Simulation summary

## B₄RhRuY₂ (space group P2₁/m, #11)
PBE, from the Fermi surface results
mean intraband plasma frequency: 2.24 eV

## FeO₅S (space group P-1, #2)
r2SCAN+U results
E_f: -1.38 eV per atom

## GeMoSi (space group I4mm, #107)
LDA results
electronic DOS in a window of about ±0.2 eV centered on the Fermi energy: 0.131 states/eV per atom
direction-averaged ωp: 2.331 eV
ħω_p,ab: 2.162 eV
c-axis Drude plasma frequency: 2.635 eV
direction-averaged ρλ: 52.23 10⁻¹⁶ Ω m²
ρλ perpendicular to the c-axis: 59.43 10⁻¹⁶ Ω m²

## BaCd₂P₂ (space group P-3m1, #164)
HSE06 results
calculated minimum vertical gap between the valence and conduction bands: 1.49 eV
theoretical density: 5.49 g cm⁻³
energy above the lowest-energy combination of other phases: -89 meV atom⁻¹
measured: band gap 1.46 eV (powder, photoluminescence)

## GeI₆PbTl₂ (space group R3, #146)
optB86b-vdW results
E_f: -0.49 eV per atom

## Ba₂O₆PtTi (space group Fm-3m, #225)
r²SCAN results
elastic shear modulus: 99 GPa
modulus of elasticity: 251 GPa

## MoN₄Nb₂Zr (space group P-6m2, #187)
PBEsol results
E_f: -1.18 eV per atom

## Li6PBi (space group P-6m2), +1.5% biaxial strain in the (0001) plane
PET-OMAD-S (machine-learned potential) results
lowest zone-center optical phonon frequency (negative if imaginary): 74.87 cm⁻¹

## zinc-blende CdS (space group F-43m), -3.6% biaxial strain in the (001) plane
PBE results
volume: 25.5 A^3/atom
measured: unstrained CdS (F-43m): volume 24.81 Å³/atom (diffraction)

## Al₂CuRu₃ (space group P-3m1, #164)
PBEsol results
elastic stiffness coefficient c33: 447.3 GPa
elastic stiffness coefficient c44: 90.76 GPa
direction-averaged ωp: 4.687 eV
ħω_p,ab: 4.932 eV
c-axis Drude plasma frequency: 4.152 eV
direction-averaged ρλ: 7.716 10⁻¹⁶ Ω m²

## GaNaPd (space group Pnma, #62)
r²SCAN results
theoretical density: 5.89 g cm⁻³
crystal binding energy relative to isolated atoms: 3.10 eV per atom
N(EF): 0.333 per eV per atom

## Cl₆CsHfRb (space group P3m1, #156)
DD-r2SCANH with spin-orbit coupling results
DD-r2SCANH minimum direct gap minus fundamental gap: 0.00 eV